Calculated properties

formula, symmetry, case, method, remark, result, experiment
Rh2TaZr, P4/mmm, -, DFT (PBEsol), -, Debye temperature from elastic constants 263.3 K, -
Al2Sr3Ge2, C2/m, -, DFT (r2SCAN), -, unscreened intraband plasma energy 2.76 eV; lowest principal unscreened plasma frequency 1.81 eV; lowest plasmon energy 12.02 eV; solar absorptivity of the opaque material 57 %; visible transmittance T_vis at a film thickness of 10 nm 34 %; spectral extent of optical hyperbolicity 0.12 eV, -
InY3O6, R-3, interstitial H (H_i), "r²SCAN, against HSE06's band edges", -, "donor ionisation energy (E_C − E_D) 1.59 eV; deepest defect energy level (above the VBM or below the CBM, whichever is closer) 1.59 eV; acceptor ionization energy ΔE_A from the valence band edge 3.61 eV; formation energy of H_i⁺ at the VBM relative to H2 gas -1.74 eV", -
SnMnFe2, P4/mmm, -, DFT (r2SCAN), -, net magnetization 2.1 μB/atom, "SnMnFe2 (P63/mmc): saturation moment per atom 1.468 μB (polycrystal, 10 K)"
Ba2CaWO6 (barium calcium tungsten oxide), I4/m, "(0 0 1) facet, outermost layer a half-occupied layer of Ba, subsurface O", DFT (r2SCAN), -, surface formation energy 1.1 J m-2, -
CaSrSi, P4/nmm, -, DFT (r2SCAN), -, ⟨V_Bader⟩(Sr) 24.3 Å³; ⟨V_Bader⟩(Ca) 15.8 Å³; ⟨V_Bader⟩(Si) 53.9 Å³, -
alpha-quartz silicon dioxide, P3_221, F-Hf pair (F_i–Hf_Si), PBE0, the host may rearrange around Hf_Si–F_i(0); Hf_Si–F_i can rearrange into a lower defect, (0/1-) charge transition level above the VBM 2.28 eV, -
hexagonal CsCdCl3, P63/mmc, -, r²SCAN+rVV10, -, E_hull 0.0 meV/atom; cohesive energy (E_coh) 3.07 eV/atom; density 4.04 g cm⁻³, "density 3.96 g/cm³ (single crystal, measured density)"
Sc3Sb2P, Fddd, -, DFT (r2SCAN), -, density of states at the Fermi energy including spin-orbit interaction 0.15 per eV per atom, -
stannite-type CZGS, -, Nb atom occupying a Cu lattice site (Nb_Cu), "r²SCAN, against HSE06's band edges", -, "donor ionisation energy (E_C − E_D) 0.16 eV; acceptor ionization energy ΔE_A from the valence band edge 1.47 eV; deepest defect energy level (above the VBM or below the CBM, whichever is closer) 0.77 eV", -
Sr2NBr (strontium nitride bromide), P6_3/mmc, -, r²SCAN+rVV10, -, main component V_zz of the EFG tensor at Sr 2.99 ×10²¹ V/m²; Sr-site field-gradient asymmetry parameter 0.00; unsigned quadrupole coupling constant (QCC) of Sr 22.0 MHz; highest pure quadrupole resonance frequency of strontium 3.67 MHz; main component V_zz of the EFG tensor at N 1.14 ×10²¹ V/m²; N-site field-gradient asymmetry parameter 0.00, -
C18H14ClNO2, P2_1, -, r²SCAN + SOC, -, E_g (r2SCAN+SOC) 3.11 eV, -
AgBiTe2 (silver bismuth ditelluride), R-3m, -, HSE06 + SOC, -, Seebeck coefficient at zero doping and T = 300 K 15 μV K⁻¹; Seebeck coefficient at zero doping and T = 600 K 24 μV K⁻¹; Seebeck coefficient at zero doping and T = 900 K 23 μV K⁻¹, -
Ba2Fe2O5, P1, -, DFT (r2SCAN), -, shear modulus G 44 GPa; modulus of elasticity 113 GPa, -
RuCoLa, Imma, -, DFT (r2SCAN), "metallic, and in good metals electrons carry most of the heat", bulk/shear modulus ratio 3.05; v_l 3.96 km/s; S-wave velocity V_S 1.89 km/s; v_m 2.13 km/s; Debye temperature (Θ_D) 241 K; lower limit of lattice thermal conductivity 0.62 W m⁻¹ K⁻¹, -
MoSrF6, C2/m, "(100) biaxial strain, ε = +0.75%", DFT-LDA, -, density of states N(E) averaged over approximately E_F ± 0.2 eV 0.909 states/eV per atom; spin polarisation in the vicinity of the Fermi level 100 %; largest on-site spin moment 1.524 μB, -
RuBiO4, Pc, -, DFT (r2SCAN), -, unsigned quadrupole coupling constant (QCC) of Ru 129 MHz; highest pure quadrupole resonance frequency of ruthenium 38.7 MHz, -
AlMoYC, C2/c, -, "PET-MAD, harmonic, on a structure that the potential relaxed and DFT didn't", -, "frequency of the softest zone-centre optic mode with a machine-learning interatomic potential (negative when imaginary) 124 cm⁻¹; ω_max(Γ) (MLIP, no LO-TO splitting) 556 cm⁻¹; MLIP-predicted frequency of the softest cell-doubling mode (negative for an unstable mode) 45 cm⁻¹; most negative phonon frequency (MLIP, 0 if no imaginary modes) 0 cm⁻¹; maximum phonon frequency (machine-learning potential) 557 cm⁻¹; ⟨ω_ph⟩ (ML potential) 260 cm⁻¹", -
Zn3Ag4La2, Fmmm, -, DFT (r2SCAN), elastically unstable, C44 38.9 GPa; C55 -26.2 GPa; C66 30.4 GPa, -
Mn5Co6Ge, Immm, -, r²SCAN + SOC, -, spin part of the magnetisation 1.78 T, -
Au4Tl2S3, Pmmn, -, hybrid DFT (HSE06), -, calculated minimum direct band gap 1.68 eV; calculated band gap in the presence of spin-orbit coupling 1.40 eV; calculated minimum direct band gap with spin-orbit coupling 1.40 eV, Au4Tl2S3 (phase not stated): band gap 1.63 eV (direct)
Pu2H2Br3Cl, P3m1, -, r²SCAN+rVV10, -, E_hull 0.0 meV/atom; cohesive energy (E_coh) 3.86 eV/atom; density 6.98 g cm⁻³; heat of formation with spin-orbit effects included -1.615 eV/atom, -
Al2SbAs, I-42d, "C on Sb's site, in the growth that favours it most", r²SCAN+rVV10 with HSE06 band edges, -, defect formation energy at the valence band maximum (q = 0) 2.42 eV; defect formation energy at the valence band maximum (q = -1) 2.46 eV, -
Cu5SrAs3, Cmcm, -, DFT (r2SCAN), -, maximum ρλ over the transport axes 42.7 ×10⁻¹⁶ Ω m², -
ReAg2KBr8, P-1, -, r²SCAN+rVV10, -, E_hull 45 meV/atom; cohesive energy (E_coh) 2.90 eV/atom; density 5.24 g cm⁻³; heat of formation with spin-orbit effects included -0.632 eV/atom, -
C15H9F5N2O2, P-1, -, r²SCAN+rVV10, -, m_e*[100] 3.2 mₑ, -
CrSrNaF6, P2_1/c, -, r²SCAN+U, -, local magnetic moment on Cr 2.38 μB, -
ordered CuGaTe0.5S1.5, C2, -, DFT (r2SCAN), signs depend on the cell's orientation, purely electronic Pockels coefficient r43 2.09 pm/V; purely electronic Pockels coefficient r32 2.08 pm/V; purely electronic Pockels coefficient r63 1.54 pm/V; purely electronic Pockels coefficient r52 1.55 pm/V; purely electronic Pockels coefficient r41 1.58 pm/V; purely electronic Pockels coefficient r22 1.75 pm/V, -
AgBaP, P6_3/mmc, -, PET-OMAD-S (machine-learned potential), -, enthalpy of formation -0.7 eV/atom, -
Sr4GeSe5, I4, -, DFT (r2SCAN), -, powder SHG coefficient 12.6 pm/V; largest second-harmonic generation d coefficient for all-parallel polarisations 20.5 pm/V; Miller's delta 0.116 pm/V, -
Nb2Cu3O8, P-1, -, DFT (r2SCAN), -, C44 49.9 GPa; C55 73.0 GPa; C66 65.9 GPa; C14 3.9 GPa; C15 -53.5 GPa; C16 29.2 GPa, -
P6/mmm CoSn(10-10) on R-3c LaCuO3(01-12), -, -, r²SCAN+rVV10, -, work of separation 3.78 J m-2; minimum interfacial distance 1.82 Å; Φ(CoSn) − Φ(LaCuO3) -2.08 eV, -